First-principles data

r²SCAN predicts that stannite Cu$_{2}$HgGeS$_{4}$ (-2.25% [110] uniaxial strain) has a volume per atom of 20 Å³/atom. In experiments on unstrained Cu2HgGeS4 (I-42m), the volume is 19.84 Å³/atom (diffraction). r²SCAN gives alpha-calcium pentafluoroaluminate a volume per atom of 13 Å³/atom. When it is measured, the volume is 13.09 Å³/atom (diffraction).